Simulation summary

We ran r2SCAN+U on CrVO5 (space group P4/n) and found that its site magnetic moment (max.) is 0.55 μ_B, its μ_0M_s is 0.00 T and its FM stabilisation energy against the most favourable competing order is -31 meV per magnetic atom.
We ran r2SCAN+rVV10 on layered LiCrO2 (space group R-3m) and found that its site magnetic moment (max.) is 2.36 μ_B, its μ_0M_s is 0.00 T and its FM stabilisation energy against the most favourable competing order is -70 meV per magnetic atom. In the lab, LiCrO2 (R-3m) shows an ordered moment of 2.68 μB (for Cr, give or take 0.13).
We ran r2SCAN+rVV10 on Na₅Ti₃O₈ (sodium titanium oxide) (space group R-3m, #166) (remark: the magnetic order is undecided) and found that its site magnetic moment (max.) is 0.23 μ_B, its μ_0M_s is 0.00 T, its magnitude of the spin polarization at the Fermi level is 0.0 % and its FM stabilisation energy against the most favourable competing order is 0.0 meV per magnetic atom.
When CrTaN₂ (chromium tantalum nitride) (space group P6₃/mmc, #194) is calculated with r2SCAN, the site magnetic moment (max.) is 2.23 μ_B, the μ_0M_s is 0.00 T, the magnitude of the spin polarization at the Fermi level is 0.0 % and the FM stabilisation energy against the most favourable competing order is -194 meV per magnetic atom.
We ran PBE on the La-Co compound LaCo₂ (space group R-3m, #166) and found that its site magnetic moment (max.) is 1.07 μ_B, its μ_0M_s is 0.00 T, its magnitude of the spin polarization at the Fermi level is 0.0 % and its FM stabilisation energy against the most favourable competing order is -12 meV per magnetic atom.
We ran r2SCAN on UIrPtSi₂ (uranium iridium platinum silicide) (space group P4/nmm, #129) and found that its site magnetic moment (max.) is 2.34 μ_B, its μ_0M_s is 0.00 T, its magnitude of the spin polarization at the Fermi level is 0.0 % and its FM stabilisation energy against the most favourable competing order is -213 meV per magnetic atom.
We ran PBE on the Fe-Sn compound FeSn₃ (space group Cmce, #64) and found that its site magnetic moment (max.) is 1.80 μ_B, its μ_0M_s is 0.00 T, its magnitude of the spin polarization at the Fermi level is 0.0 % and its FM stabilisation energy against the most favourable competing order is -23 meV per magnetic atom.
When NaCrTcO₄ (sodium chromium technetium oxide) (space group P1, #1) is calculated with r2SCAN+U, the site magnetic moment (max.) is 2.38 μ_B, the μ_0M_s is 0.00 T and the FM stabilisation energy against the most favourable competing order is -119 meV per magnetic atom.
We ran r2SCAN on ZnMnTc₂O₆ (zinc manganese technetium oxide) (space group R3, #146) and found that its site magnetic moment (max.) is 3.99 μ_B and its μ_0M_s is 0.54 T.
We ran r2SCAN+rVV10 on FeIn₃O₇H₂ (space group R3m, #160) and found that its site magnetic moment (max.) is 3.67 μ_B, its μ_0M_s is 0.00 T and its FM stabilisation energy against the most favourable competing order is -273 meV per magnetic atom.
When the Pa-Ni-Sn compound PaNiSn (space group F-43m, #216) is calculated with r2SCAN, the site magnetic moment (max.) is 0.58 μ_B, the μ_0M_s is 0.15 T, the magnitude of the spin polarization at the Fermi level is 29 % and the FM stabilisation energy against the most favourable competing order is 18 meV per magnetic atom.
When GaV₂O₄ (gallium vanadium oxide) (space group I4₁md, #109) is calculated with r2SCAN+U, the site magnetic moment (max.) is 1.82 μ_B and the μ_0M_s is 0.00 T.
We ran r2SCAN+U on FeLi₃SiO₅ (space group P1, #1) and found that its site magnetic moment (max.) is 3.93 μ_B, its μ_0M_s is 0.00 T and its FM stabilisation energy against the most favourable competing order is -65 meV per magnetic atom.
We ran r2SCAN on BaSrFeNbO6 (space group F-43m) and found that its site magnetic moment (max.) is 3.93 μ_B, its μ_0M_s is 0.00 T and its FM stabilisation energy against the most favourable competing order is -34 meV per magnetic atom.
When the Lu-Mn-Bi compound LuMn₅Bi₆ (space group P-3m1, #164) is calculated with r2SCAN (remark: the magnetic order is undecided), the site magnetic moment (max.) is 4.32 μ_B, the μ_0M_s is 0.73 T, the magnitude of the spin polarization at the Fermi level is 41 % and the FM stabilisation energy against the most favourable competing order is 3 meV per magnetic atom.
When RbCuNiF₆ (rubidium copper nickel fluoride) (space group Imma, #74) is calculated with r2SCAN, the site magnetic moment (max.) is 1.42 μ_B, the μ_0M_s is 0.00 T, the magnitude of the spin polarization at the Fermi level is 99 % and the FM stabilisation energy against the most favourable competing order is -76 meV per magnetic atom.
We ran r2SCAN+U+rVV10 on VBr₂Cl (space group C2/m, #12) and found that its site magnetic moment (max.) is 1.81 μ_B, its μ_0M_s is 0.00 T and its FM stabilisation energy against the most favourable competing order is -1 meV per magnetic atom.
We ran r2SCAN on MnVBC (space group Cmcm, #63) and found that its site magnetic moment (max.) is 1.68 μ_B, its μ_0M_s is 0.00 T, its magnitude of the spin polarization at the Fermi level is 0.0 % and its FM stabilisation energy against the most favourable competing order is -80 meV per magnetic atom.
We ran r2SCAN+U on RbMnF₄ (rubidium manganese fluoride) (space group P2₁/c, #14) (remark: the magnetic order is undecided) and found that its site magnetic moment (max.) is 3.27 μ_B, its μ_0M_s is 0.51 T and its FM stabilisation energy against the most favourable competing order is 0.0 meV per magnetic atom. Experiment gives RbMnF4 (P21/c) an ordered moment of 2.97 μB (for Mn, 1.5 K, neutron powder diffraction).
We ran r2SCAN+U on CaNiF₅ (calcium nickel fluoride) (space group P-1, #2) and found that its site magnetic moment (max.) is 0.90 μ_B, its μ_0M_s is 0.00 T and its FM stabilisation energy against the most favourable competing order is -32 meV per magnetic atom.
We ran r2SCAN+U on KNiAuF6 (space group I-4m2) and found that its site magnetic moment (max.) is 1.63 μ_B, its μ_0M_s is 0.00 T and its FM stabilisation energy against the most favourable competing order is -31 meV per magnetic atom.
When YCrF₆ (yttrium chromium fluoride) (space group Fm-3m, #225) is calculated with r2SCAN+U, the site magnetic moment (max.) is 2.41 μ_B, the μ_0M_s is 0.00 T and the FM stabilisation energy against the most favourable competing order is -1 meV per magnetic atom.
We ran r2SCAN on LiGd₂MoO₆ (lithium gadolinium molybdenum oxide) (space group P-1, #2) and found that its site magnetic moment (max.) is 6.84 μ_B, its μ_0M_s is 0.00 T and its FM stabilisation energy against the most favourable competing order is -4 meV per magnetic atom.
We ran r2SCAN on Li₂MnGe (lithium manganese germanide) (space group F-43m, #216) and found that its site magnetic moment (max.) is 4.03 μ_B, its μ_0M_s is 0.00 T and its FM stabilisation energy against the most favourable competing order is -79 meV per magnetic atom.
When K₂MgCrF₆ (potassium magnesium chromium fluoride) (space group Cmmm, #65) is calculated with r2SCAN+U, the site magnetic moment (max.) is 3.11 μ_B, the μ_0M_s is 0.00 T and the FM stabilisation energy against the most favourable competing order is -2 meV per magnetic atom.
We ran r2SCAN on CsCuF3 (space group I4/mcm) and found that its site magnetic moment (max.) is 0.71 μ_B and its μ_0M_s is 0.00 T.
When CoO₂ (cobalt oxide) (space group Pnnm, #58) is calculated with r2SCAN+U, the site magnetic moment (max.) is 0.36 μ_B, the μ_0M_s is 0.47 T and the magnitude of the spin polarization at the Fermi level is 100 %.
We ran r2SCAN+U+rVV10 on Al2VO3(OH)3 (space group Pmn21) and found that its site magnetic moment (max.) is 1.51 μ_B, its μ_0M_s is 0.00 T and its FM stabilisation energy against the most favourable competing order is -1 meV per magnetic atom.
When NaMnO₂ (sodium manganese oxide) (space group I4₁/amd, #141) is calculated with r2SCAN+U, the site magnetic moment (max.) is 3.35 μ_B, the μ_0M_s is 0.00 T and the FM stabilisation energy against the most favourable competing order is -45.5 meV per magnetic atom. In the lab, NaMnO2 (C2/m) shows an ordered moment of 2.92 μB (for Mn).
We ran HSE06+D3 on VF₃ (vanadium fluoride) (space group R-3c, #167) and found that its site magnetic moment (max.) is 1.54 μ_B, its μ_0M_s is 0.00 T and its FM stabilisation energy against the most favourable competing order is -1 meV per magnetic atom.
We ran r2SCAN+U on Sr2Co2O5 (space group Pm) and found that its site magnetic moment (max.) is 2.92 μ_B, its μ_0M_s is 0.00 T, its magnitude of the spin polarization at the Fermi level is 76 % and its FM stabilisation energy against the most favourable competing order is -38 meV per magnetic atom. As measured, SrCoO2.5 (Ima2) has an ordered moment of 3.12 μB (for Co, give or take 0.13, the larger of two, on the octahedral site, at 10 K, by neutron diffraction, on a powder).
We ran r2SCAN+U on Fe2OF4 (space group I4/mmm) and found that its site magnetic moment (max.) is 3.75 μ_B, its μ_0M_s is 0.00 T and its FM stabilisation energy against the most favourable competing order is -290 meV per magnetic atom.